{"formula": "V4SiO6", "sg": "No. 62", "xc": "r2SCAN+U", "largest atomic moment [μB]": 2.05, "magnetisation [T]": 0.00, "lead of parallel spins over the best other order [meV per magnetic atom]": -476}
{"formula": "Ir (111) [Fm-3m]/ZrMo2 (111) [Fd-3m] interface", "xc": "r2SCAN+rVV10", "work of separation [J/m²]": 6.08, "shortest distance across [Å]": 2.67, "contact potential [eV]": 0.914}
{"formula": "P-6m2 WN(0001) on I-42m Zr3GeO8(101)", "xc": "r2SCAN+rVV10", "shortest distance across [Å]": 1.91, "interface dipole [eV]": 2.09}
{"formula": "Ba7Ru4O15Br2", "sg": "No. 166", "xc": "r2SCAN", "electrons per atom (filled shells, Br 4p)": 5.7, "band centre from the Fermi level (filled shells, Br 4p) [eV]": -3.82}
{"formula": "epsilon-Ag3Sn", "sg": "Pmmn", "case": "dilute Mn solute", "xc": "r2SCAN", "remark": "it replaces Ag; with a chemical potential of 0.0 eV for the replaced atom", "heat of solution from its element [eV]": 0.08}
{"formula": "TlMgSbTe3", "sg": "No. 11", "xc": "r2SCAN+rVV10", "energy above hull [meV/atom]": 39, "cohesive energy [eV/atom]": 2.88, "density [g/cm³]": 6.00, "formation energy with spin-orbit coupling [eV/atom]": -0.437}
{"formula": "Ti2PtGa3", "sg": "No. 194", "xc": "r2SCAN", "site moments (Ga) [μB]": 0.00}
{"formula": "C11H12BrClN2O2", "sg": "P-1", "xc": "r2SCAN+rVV10", "nearest neighbours (H–O) [Å]": 0.98, "nearest neighbours (H–N) [Å]": 1.04, "nearest neighbours (C–H) [Å]": 1.08, "nearest neighbours (C–O) [Å]": 1.22, "nearest neighbours (C–N) [Å]": 1.33, "nearest neighbours (C–C) [Å]": 1.36}
{"formula": "LaSc2Zr", "sg": "No. 123", "xc": "r2SCAN", "reflectance (450 nm) [%]": 59, "reflectance (550 nm) [%]": 63, "reflectance (633 nm) [%]": 63, "reflectance (650 nm) [%]": 62}
{"formula": "LuNiBC", "sg": "P4/nmm", "xc": "r2SCAN", "mean interband ε2 from 800 to 2500 nm": 21}
{"formula": "AlWO4", "sg": "No. 12", "xc": "r2SCAN+U", "calculated least direct gap [eV]": 2.10, "calculated band gap with spin-orbit coupling [eV]": 2.04}
{"formula": "SrMg4In", "sg": "Pmma", "xc": "r2SCAN", "states at the Fermi level [per eV per atom]": 0.32}
{"formula": "CaMgGeO4", "sg": "No. 62", "xc": "r2SCAN", "compliances at 0 K (S11) [1/TPa]": 8.60, "compliances at 0 K (S22) [1/TPa]": 7.91, "compliances at 0 K (S33) [1/TPa]": 5.23, "compliances at 0 K (S12) [1/TPa]": -2.93, "compliances at 0 K (S13) [1/TPa]": -1.42, "compliances at 0 K (S23) [1/TPa]": -1.52}
{"formula": "In0.4375Al0.125Ga0.4375P/ZnMgSe (Zn fraction 0.625) heterojunction on GaAs(110)", "xc": "HSE06 with spin–orbit coupling", "remark": "this method failed a lab check: barrier for electrons", "electron barrier from the first layer into the second [eV]": -0.123}
{"formula": "ordered Mg1.5Zn0.5YSi2", "sg": "No. 69", "xc": "PBEsol", "density of states within about 0.4 eV of the Fermi level [states/eV per atom]": 0.325, "shear modulus (Hill average) [GPa]": 44.82, "Young's modulus (Hill average) [GPa]": 112.8, "highest zone-centre vibration of the computed cell [cm⁻¹]": 478.3, "Poisson's ratio (Hill average)": 0.259, "longitudinal speed of sound in a polycrystal [km/s]": 6.063}
{"formula": "Hf2VSnS8", "sg": "No. 10", "case": "two-dimensional crystal, 1L", "xc": "r2SCAN+D3(BJ)", "cleavage energy [J/m²]": 0.3}
{"formula": "YBiNi2O6", "sg": "No. 146", "xc": "r2SCAN+U shifted to the HSE06 gap", "calculated onset above band gap [eV]": 0.35, "onset of direct absorption at 10 per μm [eV]": 3.11, "direct absorption at 589 nm [per μm]": 0.00, "efficiency of an ideal solar cell 0.5 μm thick by direct absorption [%]": 9.8}
{"formula": "RbPdAlF6", "sg": "Pnma", "case": "at 300 K", "xc": "r2SCAN", "lattice thermal conductivity (a) [W/(m K)]": 0.76, "lattice thermal conductivity (b) [W/(m K)]": 1.7, "lattice thermal conductivity (c) [W/(m K)]": 0.79}
{"formula": "UZrSe4", "sg": "No. 12", "xc": "r2SCAN+rVV10", "net moment [μB per atom]": 0.3}
{"formula": "ordered Ba0.25Sr0.5Ca0.25MgCoGe2", "sg": "No. 139", "xc": "HSE06", "calculated band gap [eV]": 0.0}
{"formula": "SiO2 (101) [I-42d] covered by TiAl (101) [P4/mmm]", "xc": "r2SCAN+rVV10 with HSE06 band edges", "remark": "this method failed a lab check: a barrier's change between two metals on one substrate", "electron barrier [eV]": 2.27, "hole barrier [eV]": 5.56}
{"formula": "melilite-type La2Be2GeO7", "case": "calculated at 300 K", "xc": "r2SCAN", "frequency below which heat is carried in 100 nm grains (50%) [cm-1]": 72, "frequency below which heat is carried in 100 nm grains (90%) [cm-1]": 225}
{"formula": "SrZrN2", "sg": "No. 166", "xc": "r2SCAN's bands fitted to HSE06's (with spin-orbit coupling)", "band gap of the bands used, in HSE06 with spin-orbit coupling [eV]": 1.13}
{"formula": "TaFe2Pd8", "sg": "No. 12", "xc": "r2SCAN", "volume [Å³ per atom]": 15}
{"formula": "Cu6TiNbS8", "sg": "No. 115", "xc": "r2SCAN", "shear modulus [GPa]": 24.5, "Young's modulus [GPa]": 61.3, "Poisson ratio": 0.25, "density [g/cm³]": 3.94, "hydrostatic bulk modulus [GPa]": 41.2, "universal anisotropy index": 0.71}
{"formula": "Ba2In6Sn3", "sg": "P-62m", "xc": "r2SCAN", "electrons per atom (filled shells, Sn 5s)": 1.5, "band centre from the Fermi level (filled shells, Sn 5s) [eV]": -7.18, "electrons per atom (filled shells, Sn 5p)": 3.0, "band centre from the Fermi level (filled shells, Sn 5p) [eV]": -2.57}
{"formula": "copper germanium selenide", "sg": "Cc", "case": "Nd-for-Cu substitution, Wyck. 4a, frac. coords. 0 0.08 0, most defect-favoring growth limit", "xc": "r2SCAN with HSE06 band edges", "remark": "further charges may be stable", "formation energy with Fermi level at valence band top (charge +2) [eV]": 2.04}
{"formula": "MgVRuIr", "sg": "No. 216", "xc": "r2SCAN", "unscreened plasma energy of free electrons [eV]": 1.71, "lowest plasmon [eV]": 17.88, "sunlight absorbed by an opaque piece [%]": 37, "daylight through a 10 nm film [%]": 8, "mean interband ε2 from 800 to 2500 nm": 28}
{"formula": "Zn2Ga5Al2", "sg": "No. 2", "xc": "r2SCAN", "field gradient Vzz (Zn) [×10²¹ V/m²]": 2.95, "field gradient's asymmetry (Zn)": 0.85, "quadrupole coupling size (Zn) [MHz]": 8.69, "highest NQR line (Zn) [MHz]": 2.36, "field gradient Vzz (Al) [×10²¹ V/m²]": 0.65, "field gradient's asymmetry (Al)": 0.82}
{"formula": "NaGeSb", "sg": "P63mc", "xc": "r2SCAN", "lattice constant a [Å]": 4.046, "lattice constant c [Å]": 11.79, "density [g/cm³]": 4.319, "mean distance to the nearest neighbour [Å]": 2.853}
{"formula": "niobium disulphide (NbS2)", "sg": "No. 160", "case": "lattice fixed to that of NbSe2", "xc": "r2SCAN+D3(BJ)", "calculated band gap [eV]": 0.0, "experiment": "unstrained NbS2 (P63/mmc): band gap 0 eV (a metal, no gap)"}
{"formula": "Au3Cu", "sg": "No. 139", "xc": "r2SCAN+SOC", "remark": "doubtful: it includes the strain energy of another functional's geometry", "energy of formation [eV per atom]": 0.0, "experiment": "Au3Cu (phase not stated): formation enthalpy -16.1 kJ/mol (298 K)"}